PBEsol predicts that FeIn4 [Im-3m] (spins parallel) has a cell length a of 6.085 Å, a density of 7.593 g/cc and a ⟨dNN⟩ of 2.635 Å.
r²SCAN predicts that Br substituting for O (site 3 of 4) in Ba2LaCu3O7 [P4mm] (1 in 28) has a cell length a of 4.001 Å, a cell length c of 11.60 Å, a mean dopant–neighbour distance over the 2 closest atoms of 2.240 Å and a relative variation of the volume per atom of 3.903 %.
r²SCAN predicts that a magnesium-for-indium substitution in Ti2InN MAX phase (1 in 8) has a cell length a of 3.068 Å, a cell length c of 14.04 Å, a mean dopant–neighbour distance over the 12 closest atoms of 3.030 Å and a relative variation of the volume per atom of 0.038 %.
HSE06+D3 gives RhBr3 [C2/m] a cell length a of 6.303 Å, a length of lattice vector b of 10.93 Å, a cell length c of 6.521 Å, a density of 5.313 g/cc, a ⟨dNN⟩ of 2.473 Å and a conventional unit cell angle β of 107.5 degrees. Measurements on it find a = 6.27, b = 10.85, c = 6.35 Å (cell quoted from ICSD 28245, on the paper's own axes) and a density of 5.56 g/cm³ (monoclinic).
r2SCAN+D3(BJ) predicts that LaMnSi [P4/nmm] has a cell length a of 3.957 Å, a density of 5.867 g/cc and a ⟨dNN⟩ of 2.626 Å. When LaMnSi (P4/nmm) is measured, a = 4.181 Å.
r²SCAN gives BaMnFeP2 [I-4m2] (remark: doubtful: the cells may be in different spin or electronic states, so their differences needn't come from the stated change) a cell length a of 3.969 Å, a cell length c of 12.80 Å, a density of 5.108 g/cc, a ⟨dNN⟩ of 2.569 Å and a mean nearest-neighbour (NN) distance of iron for a coordination number of 4 of 2.361 Å.
HSE06 gives K2O [P4_2/mnm] a cell length a of 6.091 Å, a cell length c of 4.196 Å, a density of 2.010 g/cc, a ⟨dNN⟩ of 2.656 Å and a mean nearest-neighbour (NN) distance of potassium for a coordination number of 3 of 2.663 Å. Experimentally, K2O (CaF2 type, Fm-3m) has a density of 2.32 g/cm³.
PBE+D3 gives Rb4Ge(P2S6)2 [C2/c] a cell length a of 12.140 Å, a length of lattice vector b of 7.985 Å, a cell length c of 23.560 Å and a unit-cell angle β of 100.10 degrees.